compound  symmetry  case  functional  result  measured
Cr3C2  Cmcm  (110) surface, 5.3 Å film  GGA-PBEsol  work function 4.41 eV  -
Br2 Cl4 In1 Li1 Na2  P1  -  LDA  energy of mixing from Na2LiInBr6 and Na2LiInCl6 in the R3 structure -1.591 meV/atom  -
Ir1 Si1 Zr1  Pnma  -  r²SCAN  plasma energy 2.9 eV; root mean square Fermi speed 0.31 ×10⁶ m/s; states of both spins at Fermi level 0.56 per eV per atom; electron phonon coupling lambda 0.69; transport electron phonon coupling 0.73; phonon energy below which half of the transport coupling lies 14 meV  -
Ca2PtSn3  Fmmm  -  r²SCAN  states at the Fermi level 0.36 per eV per atom  -
Ca1 Fe2 N1 P1  Cmcm  -  r²SCAN  energy of formation -0.81 eV/atom  -
alpha-bismuth ferrite  -  -3% biaxial strain in the (0001) plane  r²SCAN  largest spin moment on one atom 3.851 μB; energy relative to the unstrained cell 23.30 meV/atom; mean in-plane stress, positive in tension -10.39 GPa  unstrained BiFeO3 (rhombohedrally distorted perovskite, R3c): ordered moment = 4.11 μB (single crystal, for Fe)
Am2 Mg1 O6 V1  C2/m  -  HSE06  sizes of the largest moments within atomic spheres (Am) 5.47 μB; sizes of the largest moments within atomic spheres (V) 0.79 μB  -
pyrochlore Eu$_{2}$Pt$_{2}$O$_{7}$  -  -  r²SCAN  log moment slope with log volume 0.26; hydrostatic bulk modulus 195 GPa  -